Computed values

monoclinic Ba2WO3F4 (Cc) by DFT (r2SCAN) -> electron Frohlich coupling 9.27, hole Frohlich coupling 18.4, mean longitudinal polar phonon 47 meV
cubic dimagnesium carbide (Fm-3m), As interstitial (As_i) by r2SCAN, against HSE06's band edges -> defect's donor level, below the conduction-band bottom 0.17 eV, defect's deepest level, from the nearer band edge 0.40 eV
monoclinic Ba2Cu2S3 (C2/m) by r2SCAN with spin–orbit coupling (remark: The undoped crystal's own electrons and holes change the coefficient by 10 μV/K or more up to 10¹⁸ per cm³ at 600 K and up to 10¹⁹ at 900 K, and the second set's often at heavier doping and lower temperature too. Those values, of which some even have their sign reversed, hang on the gap, and on giving electrons and holes the same relaxation time. r2SCAN usually makes a gap too narrow. HSE06 gives these bands a gap of 1.49 eV) -> undoped conductivity over relaxation time (best conducting, 600 K) 0.012 ×10¹⁸ per Ω m s, undoped conductivity over relaxation time (best conducting, 900 K) 0.21 ×10¹⁸ per Ω m s, undoped conductivity over relaxation time (second, 600 K) 0.0098 ×10¹⁸ per Ω m s, undoped conductivity over relaxation time (second, 900 K) 0.17 ×10¹⁸ per Ω m s, undoped conductivity over relaxation time (third, 600 K) 0.0083 ×10¹⁸ per Ω m s, undoped conductivity over relaxation time (third, 900 K) 0.13 ×10¹⁸ per Ω m s
K6PuO6 (R-3) by hybrid DFT (HSE06) -> calculated least direct gap 2.77 eV
hexagonal HfAuAl (P-6m2) by rev-vdW-DF2 -> lowest optical phonon at the zone centre (negative if imaginary) 82.13 cm⁻¹
CaY2S4 (Pnma), electrons by HSE06 with spin–orbit coupling -> highest power factor over relaxation time (300 K) 3.7 ×10¹⁰ W/(m K² s), highest power factor over relaxation time (600 K) 10 ×10¹⁰ W/(m K² s), highest power factor over relaxation time (900 K) 17 ×10¹⁰ W/(m K² s)
KAuI2 (P63/mmc) by DFT (PBEsol) -> volume 54.3 Å³ per atom
orthorhombic Pb4SSe2Te (Cccm) by DFT (r2SCAN) -> energy of formation -0.61 eV per atom
KAgC2 (P4/mmm) by DFT (r2SCAN) -> calculated smallest direct gap 2.738 eV
trigonal BaSr2ZnSi2O8 (P-3m1) by MACE-MPA-0 (machine-learned potential) -> lowest optical phonon at the zone centre (negative if imaginary) -72.01 cm⁻¹
rhombohedral KRhO3 (R-3) by DFT (r2SCAN) -> energy above hull 44 meV/atom, cohesive energy 4.06 eV/atom, density 4.37 g/cm³
tetragonal ScHfAu4 (P4/mmm) by DFT (r2SCAN) -> resistivity times mean free path along worst axis 157 ×10⁻¹⁶ Ω m²
orthorhombic CsLiHgS2 (Cmme) by r2SCAN+rVV10 shifted to the HSE06 gap -> refractive index at long wavelengths 2.13, electronic permittivity 4.56, refractive index at 589 nm 2.23, birefringence at long wavelengths 0.181, birefringence at 589 nm 0.207, Abbe number 16
Ag2MnSbSe4 (Pmn21) by r2SCAN+rVV10 -> calculated band gap 0.00 eV
rhombohedral zinc indium sulfide by r2SCAN and r2SCAN+rVV10 -> electronic permittivity 6.80, ionic permittivity 5.08, refractive index 2.61, birefringence 0.122, reflectance below the gap 0.199, electronic polarisability 25.0 Å³ per formula unit [lab value: refractive index 2.5 (single crystal, at 480 nm, interference fringes at 10 micrometre wavelength); ZnIn2S4 (phase not stated): electronic permittivity 6 (in the basal plane, 300 K, uniaxial (non-spinel) modification, infrared)]
tetragonal ScZr2Zn5 (I4/mmm) by DFT (r2SCAN) (remark: metallic, and in good metals electrons carry most of the heat) -> bulk over shear modulus 2.37, longitudinal sound speed 4.82 km/s, transverse sound speed 2.50 km/s, mean sound speed 2.80 km/s, Debye temperature 324 K, minimum lattice thermal conductivity 0.83 W/(m K)
half-Heusler HfPdSn, free holes by HSE06 with spin–orbit coupling -> Seebeck coefficient at 600 K (doping 1e+18 per cm³) 341 μV/K, Seebeck coefficient at 600 K (doping 1e+19 per cm³) 446 μV/K, Seebeck coefficient at 600 K (doping 1e+20 per cm³) 257 μV/K, Seebeck coefficient at 600 K (doping 1e+21 per cm³) 88 μV/K
rhombohedral Ba2Mg6PdGa (R-3m) by DFT (r2SCAN) -> electrons per atom (filled shells, Ga 4p) 4.0, band centre from the Fermi level (filled shells, Ga 4p) -1.93 eV
Zr4FeRh (P4/mcc) by r2SCAN with spin–orbit coupling -> orbital moments (spins along c, Fe) 0.024 μB
AcCu3 (Immm) by r2SCAN+rVV10 -> density 9.51 g/cm³, cohesive energy 4.11 eV/atom, states at Fermi level 0.612 per eV per atom
monoclinic MgPSeS2 (C2/m), (001)-oriented surface, Se termination above 2 S, from the bulk band edges by r2SCAN+rVV10 -> surface ionization energy 6.56 eV
monoclinic Ba2Sb3 (P21/c), (021)-oriented surface by r2SCAN+rVV10 (remark: perhaps lowered by a distortion) -> surface energy 0.53 J/m²
monoclinic Mn2Fe4PdPtCo4 (C2/m) by DFT (r2SCAN) -> mean distance from Pt to its 14 nearest neighbours 2.749 Å, mean distance from Pd to its 14 nearest neighbours 2.747 Å
orthorhombic AgInBi (Immm) by r2SCAN+rVV10 -> mean Bader charge (Ag) -0.32 e, mean Bader charge (In) 0.27 e, mean Bader charge (Bi) 0.05 e